Calculated properties

With hybrid DFT (HSE06), we obtain for Zn on the Pd site (site 1 of 3) in tetragonal Pd3Al (P4/mbm) (substituted fraction x = 1/24) a density of states within about 0.4 eV of the Fermi energy of 0.314 states/eV per atom.
With r2SCAN+rVV10, we obtain for C3H11Br3InNSi (P21/c) a Bader partial charge averaged over N sites of -1.53 e, a Bader partial charge averaged over H sites of 0.11 e, a Bader partial charge averaged over In sites of 1.51 e, a Bader partial charge averaged over Si sites of 2.98 e, a Bader partial charge averaged over C sites of -0.84 e and a Bader partial charge averaged over Br sites of -0.55 e.
Calculations on Y3Rh2Ga4 (C2/m) with DFT (r2SCAN) yield a 4p-projected electron count per Ga site in the occupied bands of 2.2 and a gallium 4p band centre (filled states only, Fermi level at zero) of -2.57 eV.
Calculations on trigonal CdFe2I6Cl2 (P-3) with r2SCAN+U+rVV10 yield an E_f of -0.49 eV per atom.
With DFT (r2SCAN), we obtain for anatase-type SnO2 (I41/amd) a mean refractive index change per unit pressure of -5.11 10⁻³ per GPa, a stress-optical constant C_max of 9.57 per TPa, a highest AO figure of merit for longitudinal acoustic waves of 3.78 10⁻¹⁵ s³/kg and a largest Brillouin scattering figure of merit n⁷p²/ρv of 119.1 10⁻⁹ m² s/kg.
With r2SCAN+SOC, we obtain for holes in stillwellite-type SrBAsO5 a Seebeck coefficient α for a doping density of 1e+18/cm³ at room temperature of 692 μV K⁻¹, a Seebeck coefficient α for a doping density of 1e+19/cm³ at room temperature of 494 μV K⁻¹, a Seebeck coefficient α for a doping density of 1e+20/cm³ at room temperature of 296 μV K⁻¹ and a Seebeck coefficient α for a doping density of 1e+21/cm³ at room temperature of 89 μV K⁻¹.
Calculations on tetragonal Ba3Sc2O5I2 (I4/mmm) with r2SCAN shifted to the HSE06 gap+SOC yield a direct absorption onset at α = 1 μm⁻¹ of 5.08 eV, a calculated onset energy in excess of the band gap E_g of 0.50 eV, a direct absorption onset at α = 10 μm⁻¹ of 5.56 eV, a direct contribution to the absorption coefficient at 589 nm of 0.00 per μm and a maximum theoretical PV efficiency for a 0.5-micrometer-thick absorber (direct absorption only) of 0.0 %.
With DFT-PBEsol, we obtain for rhombohedral NiZnAl4 (R-3m) a mass density of 4.02 g/cm³, a formation energy with respect to competing phases of 66 meV per atom and a N(E_F) of 0.32 per eV per atom.
In experiments on LiPt7 (Fm-3m), the volume is 14.41 Å³/atom (diffraction). Calculations on cubic LiPt7 (Fm-3m) with DFT (r2SCAN) yield a cell volume per atom of 14.8 Å^3/atom.
With MACE-MPA-0 (machine-learned potential), we obtain for Mg2CdZn2O5 (I-4m2) a bulk elastic modulus of 108 GPa.
With PBEsol, at 300 K with vibrations, we obtain for Y3FeAl3Si2 (P-62m) an atomic volume at room temperature with phonon contributions (PBEsol) of 18.67 Å^3/atom.
Calculations on interstitial C in tetragonal TaPd8 (I4/mmm) with DFT (r2SCAN) yield a binding energy of a single interstitial C atom of -1.26 eV, a partial atomic volume of a single added C atom of 9.3 Å3 and a change in total magnetization of the cell upon insertion of one C atom of 0.00 μB.
Calculations on chalcopyrite CdSnSb2 with r2SCAN+SOC (remark: The undoped crystal's own electrons and holes change the coefficient by 10 μV/K or more up to 10¹⁹ per cm³ at 300 K, up to 10¹⁹ at 600 K and up to 10²⁰ at 900 K, and the second set's often at heavier doping and lower temperature too. Those values, of which some even have their sign reversed, hang on the gap, and on giving electrons and holes the same relaxation time. r2SCAN usually makes a gap too narrow) yield an intrinsic σ/τ along the a axis at room temperature of 0.35 ×10¹⁸ per Ω m s, an intrinsic σ/τ along the a axis at 600 K of 1.1 ×10¹⁸ per Ω m s, an intrinsic σ/τ along the a axis at 900 K of 2.6 ×10¹⁸ per Ω m s, a c-axis electrical conductivity per relaxation time σ/τ of the undoped material at room temperature of 0.47 ×10¹⁸ per Ω m s, a c-axis electrical conductivity per relaxation time σ/τ of the undoped material at 600 K of 1.3 ×10¹⁸ per Ω m s and a c-axis electrical conductivity per relaxation time σ/τ of the undoped material at 900 K of 2.8 ×10¹⁸ per Ω m s.
With DFT (r2SCAN), we obtain for TaTiSi2As2 (P4mm) a phonon-limited basal-plane resistivity at room temperature of 18.50 μΩ-cm, a 300 K lattice-scattering resistivity along c of 83.44 μΩ-cm, an EPC constant λ of 0.358 and an electronic mean free path at room temperature of 9.453 nm.
Calculations on monoclinic MgV3O4F4 (Pm) with r2SCAN+U shifted to the HSE06 gap yield a calculated onset energy in excess of the band gap E_g of 0.01 eV, a direct absorption onset at α = 10 μm⁻¹ of 1.96 eV, a direct contribution to the absorption coefficient at 589 nm of 9.4 per μm and a maximum theoretical PV efficiency for a 0.5-micrometer-thick absorber (direct absorption only) of 26.1 %.
With r2SCAN with HSE06 band edges, we obtain for Mg on the Ga site in trigonal Sr3Ga3SbSi2O14 (P321) (remark: further charges may be stable) an emission bandwidth at room temperature for electron capture by a center of charge 0 of 0.72 eV.